First-principles data

crystal & space group & case & method & remark & result & measured \\
\hline
Cr3GaC2 & P63/mmc & - & r²SCAN & - & ρλ along the worst axis 30.4 ×10⁻¹⁶ Ω m²; spin polarisation of the current 41 % & - \\
tetragonal YPt₂Ag & #139 & - & r²SCAN & - & Y 4d projected DOS at the Fermi level (states/eV per Y atom) 0.37; Pt 5d projected DOS at the Fermi level (states/eV per Pt atom) 0.16; Ag 4d projected DOS at the Fermi level (states/eV per Ag atom) 0.024 & - \\
orthorhombic SrNiPtZn₂ & #63 & - & HSE06 & - & lowest ω_opt(Γ) (< 0 if imaginary) 50.39 cm⁻¹ & - \\
monoclinic BiAl(BO₃)₂ & #5 & (101̄) face, O-terminated, with O and O beneath, from the bulk band edges & r²SCAN & - & surface ionization energy 8.57 eV & - \\
tetragonal Nb₄Sn₃ & #139 & - & vdW-DF3-opt2 & - & calculated energy gap 0.00 eV & - \\
orthorhombic TlCrO₂Cl₂ & #25 & AFM, alternating (010) planes & r²SCAN+rVV10 & - & D_calc 5.481 g/cm^3; average nearest-neighbor distance ⟨dNN⟩ 2.196 angstrom & - \\
hexagonal Y₃CuAl₃Ge₂ & #189 & - & r²SCAN & - & λ at the reflectance dip 530 nm; dip reflectance 50 % & - \\
laitakarite (Bi₄Se₃) & - & (0001)-plane biaxial strain: +3% & SevenNet-0+D3(BJ) (machine-learned potential) & - & lowest ω_opt(Γ) (< 0 if imaginary) 34.49 cm⁻¹ & - \\
orthorhombic Ag₂CoF₅ & #55 & - & HSE06 & - & calculated energy gap 0.00 eV & - \\
tetragonal Sc₃Zn₂In & #123 & - & r²SCAN & - & elastic shear modulus 46.8 GPa; Young's modulus (Y) 117 GPa; Poisson's ratio 0.25; D_calc 5.34 g/cm^3; bulk modulus 79.2 GPa; universal anisotropy factor AU 1.3 & - \\
La2MgRhO6 & P21/c & - & r²SCAN shifted to the HSE06 gap & - & zero-frequency electronic refractive index 2.64; electronic dielectric constant 6.96; Δn(λ → ∞) 0.264; optical anisotropy Δn (589 nm) 0.569; absorption threshold for vertical transitions at α = 1 μm⁻¹ 1.57 eV & - \\
L10 NiFe & P4/mmm & +0.75% uniaxial strain along [110] & LDA (VWN) & - & density of states N(E) averaged over approximately EF ± 0.2 eV 0.699 states/eV per atom; mean magnitude of the group velocity on the Fermi surface 4.227 10⁵ m/s; spin polarization around the Fermi energy -22.73 %; largest on-site spin moment 2.485 μ_B & unstrained NiFe (alloy, Fm-3m): ordered moment 2.6 μB (for Fe, neutron diffuse scattering) \\
monoclinic zirconium dioxide & #14 & fluorine–nitrogen complex (Fᵢ–N(O)) & HSE06 & N_O–F_i(0) can rearrange into a lower defect; N_O–F_i can rearrange into a lower defect & (0/2−) thermodynamic transition level above the valence band edge 2.46 eV; (0/2−) thermodynamic transition level below the conduction band edge 2.74 eV & - \\
tetragonal BaPdPtAs₂ & #139 & - & r²SCAN & - & elastic shear modulus 41.0 GPa; Young's modulus (Y) 107 GPa; Poisson's ratio 0.31; D_calc 9.25 g/cm^3; bulk modulus 94.2 GPa; universal anisotropy factor AU 0.04 & - \\
orthorhombic Hf₃MnN & #63 & j: 1.0, double counting: fixed, kelvin: 600 & r²SCAN+DMFT at 600 K with J = 1 eV and a fixed double counting & - & minimum of the magnetic-ion character at the VBM and at the CBM (DMFT, 0 if gapless or if the gap is set by a wide band) 0.00 % & - \\
MgRhIn & Fdd2 & (011) surface & r²SCAN & - & E_surf 1.03 J/m^2 & - \\